Calculations on monoclinic Ni1 O6 Si1 Y2 (space group C2/c) with r²SCAN+U yield a V/N of 13.0 Å³ per atom.

Calculations on monoclinic intermetallic In4Pd6SnPb (space group C2/m) ((100) biaxial strain, ε = -0.5%) with PET-OMat-S (machine-learned potential) yield a V/N of 18.8 Å³ per atom.

Calculations on TaW2S2Se4 (space group P3m1) with rev-vdW-DF2 yield a V/N of 20.7 Å³ per atom.

With r²SCAN+rVV10, we obtain for orthorhombic copper selenide (Cu2Se3) (space group Pnma) (spin polarization neglected) a V/N of 20.4 Å³ per atom.

With r2SCAN, we obtain for BaCaPt4Bi2Sb2 (space group Pm) (1 + 1 superlattice) a V/N of 24.6 Å³ per atom.

With r2SCAN, we obtain for tetragonal Ge2 Li2 Nb1 Ru2 Ta1 (space group P-4m2) a V/N of 14.1 Å³ per atom.

With r²SCAN+D3(BJ), we obtain for orthorhombic cadmium tin oxide (CdSnO2) (space group Pmm2) a V/N of 16.7 Å³ per atom.

With PBEsol, we obtain for MgZnHg2Te4 (space group I-42m) a V/N of 32.5 Å³ per atom.

With r²SCAN+U+rVV10, we obtain for monoclinic nickel palladium tin oxide (Ni2PdSnO5) (space group Pm) a V/N of 10.8 Å³ per atom.

With r2SCAN, we obtain for tetragonal Ge2 O8 Ti1 Zr1 (space group I-4m2) (1/1 superlattice) a V/N of 11.2 Å³ per atom.

With r²SCAN+rVV10, we obtain for rhombohedral potassium cadmium zinc chloride (K2CdZnCl6) (space group R-3) a V/N of 24.6 Å³ per atom.

Calculations on monoclinic intermetallic LaAu2Sn2 (space group P21/m) with BEEF-vdW yield a V/N of 25.8 Å³ per atom.

Calculations on Al4As3Sb (space group Pmm2) (at 3 GPa) with r2SCAN yield a V/N of 23.5 Å³ per atom.

Calculations on a random alloy of LuInSi2O7 (space group C2/m) with r2SCAN yield a V/N of 12.3 Å³ per atom.

Calculations on rhombohedral intermetallic Sc2Au2Cd3 (space group R-3m) ((0001) biaxial strain, ε = -3.6%) with r2SCAN yield a V/N of 19.8 Å³ per atom.

With r2SCAN, we obtain for tetragonal calcium iridium gallium silicide (CaIr2GaSi) (space group P4/nmm) a V/N of 17.2 Å³ per atom.

With r2SCAN, we obtain for monoclinic niobium molybdenum arsenide (NbMoAs4) (space group P2/m) a V/N of 17.6 Å³ per atom.

Calculations on rhombohedral lithium vanadium selenide (LiVSe2) (space group R3m) with HSE06 yield a V/N of 16.5 Å³ per atom.

With r²SCAN+rVV10, we obtain for triclinic Si1 Te3 Tl2 (space group P-1) a V/N of 33.9 Å³ per atom.

With revTPSS, we obtain for PbHfO3 (space group Pbam) a V/N of 14.1 Å³ per atom. As measured, it has a volume of 13.97 Å³/atom (diffraction).

Calculations on LiPb2 (space group P-3m1) with r2SCAN yield a V/N of 27.1 Å³ per atom.

With r2SCAN, we obtain for rhombohedral K2 O12 Sn1 Te3 (space group R-3m) a V/N of 14.7 Å³ per atom.

With r2SCAN, we obtain for tetragonal hafnium iron silicide (Hf2FeSi2) (space group P4/mbm) a V/N of 15.8 Å³ per atom.

Calculations on orthorhombic Cu24 O1 Te16 (space group Pmm2) with r2SCAN yield a V/N of 19.1 Å³ per atom.

With r2SCAN, we obtain for a disordered solid solution of Sc0.2Lu1.8Si2O7 (space group C2/m) a V/N of 12.4 Å³ per atom.

Calculations on trigonal C1 Ge3 Si4 (space group P3m1) with r2SCAN yield a V/N of 18.5 Å³ per atom.

Calculations on Ni4Pd6H (space group Cmmm) with r2SCAN yield a V/N of 12.4 Å³ per atom.

With r²SCAN+rVV10, we obtain for tetragonal barium palladium gold antimonide (Ba2Pd3AuSb4) (space group P-4m2) a V/N of 24.6 Å³ per atom.

With r²SCAN+U, we obtain for CaMg14NiO16 (space group P4/mmm) a V/N of 9.6 Å³ per atom.

With r2SCAN, we obtain for monoclinic sodium scandium tungsten oxide (NaScW2O8) (space group P2/c) a V/N of 12.1 Å³ per atom.

With r2SCAN, we obtain for tetragonal intermetallic PdCu4Zn4 (space group I4/mmm) a V/N of 12.8 Å³ per atom.

Calculations on tetragonal Cd1 Mg1 P4 Si2 (space group I-4) with r²SCAN+rVV10 yield a V/N of 20.9 Å³ per atom.